Simulation summary

- film of a-Hf0.7Al0.3O1.85 on 4H-SiC: r²SCAN with hybrid band edges (remark: a learned potential made the glass) valence band offset (barrier for holes) 2.168 eV
- InP(100) covered by Nb2Se9(001): r²SCAN+rVV10 minimum interfacial distance 2.31 Å
- amorphous Al25Hf12.5O62.5, interstitial aluminum, averaged over sites: HSE06 (remark: this method missed its lab check; a learned potential made the glass; only 2 of 6 sites gave a value) vertical (Franck–Condon) +2 → +1 transition level above the VBM 5.32 eV, vertical charge transition level below the CBM, charge +2 to +1 0.49 eV
- Mg3RhPd intermetallic [Cmcm, #63]: r2SCAN density of states at the Fermi level 0.26 per eV per atom
- BaPtBiAs [Cmcm]: r²SCAN+rVV10 intraband plasma frequency 3.92 eV, root-mean-square Fermi velocity 6.58 ×10⁵ m/s, figure of merit ρ_0λ 22.1 ×10⁻¹⁶ Ω m², min. plasma freq. 2.71 eV, highest plasma frequency ω_p in any direction 4.94 eV, product of resistivity and electron mean free path along the most favourable axis 15.2 ×10⁻¹⁶ Ω m²
- fluorite calcium fluoride: r2SCAN atomic volume 13.4 Å3/atom; vs lab value: volume 13.59 Å³/atom (diffraction)
- SmSF [P4/nmm, #129], electrons: HSE06 maximum PF/τ at 300 K 3.0 ×10¹⁰ W/(m K² s), maximum PF/τ at 600 K 8.5 ×10¹⁰ W/(m K² s), maximum PF/τ at 900 K 15 ×10¹⁰ W/(m K² s)
- Sc2Si2O7 [P-1]: r2SCAN D_calc 3.56 g cm⁻³, formation energy with respect to competing phases 77 meV/atom, cohesive energy 6.75 eV atom⁻¹; vs lab value: Sc2Si2O7 (C2/m): density 3.39 g/cm³
- BaAuGa3 intermetallic [I4mm, #107]: r2SCAN lightness (L*) 80, CIELAB a* 5, CIE b* 5, CIELAB chroma C* 7
- La2OSeF2 [R-3m]: M08-SO theoretical band-gap energy 5.44 eV
- CsBiMo2O8 [P-3]: r2SCAN hole effective mass in the ab plane 3.8 m_e, c-axis hole mass m_h,c 39 m_e
- PbCl2-type ThS2 [Pnma], at 300 K: r2SCAN median phonon MFP for thermal transport 22 nm, v_median of heat-carrying phonons 2.0 km s⁻¹, median τ_ph (heat carriers) 10 ps